| Crystal | Space group | Method | Computed electronic band gap [eV] | experimental value |
|---|---|---|---|---|
| tetragonal BeCu₂SiS₄ | I4̄2m | HSE03 | 2.50 | - |
| orthorhombic TiVNb₂N₂ | Imm2 | HSE06 hybrid DFT | 0.00 | - |
| tetragonal In₄GeSb₂Se | I4̄2m | CAM-B3LYP | 2.28 | - |
| hexagonal Rb₂ThF₆ | P6̄2m | r2SCAN meta-GGA | 7.12 | - |
| rhombohedral GaSn₂Bi | R3m | HSE06 hybrid DFT | 0.00 | - |
| trigonal ZrV₂SiC₄ | P3m1 | HSE06 hybrid DFT | 0.00 | - |
| hexagonal tungsten(IV) telluride (WTe₂) | P6₃/mmc | r2SCAN meta-GGA | 0.00 | WTe2 (1T', 6-layer polytype): band gap 0.06 eV (quantum spin Hall monolayer on bilayer graphene/6H-SiC, ARPES) |
| cubic NbRu₂Zn | Fm3̄m | WC | 0.00 | - |
| monoclinic ordered Ga₀.₁₂₅Al₀.₈₇₅N | Cm | HSE06 hybrid DFT | 5.23 | - |
| InAlP2 | P-4m2 | HISS+SOC | 2.40 | In0.5Al0.5P (zincblende random alloy, F-43m): smallest direct gap 2.6 eV (film, low-temperature optical absorption) |
| rhombohedral LaSc₂Co₉ | R3̄m | r2SCAN meta-GGA | 0.00 | - |
| zinc-blende copper monochloride | - | r2SCAN+rVV10 | 0.95 | band gap 3.4 eV (0 K) |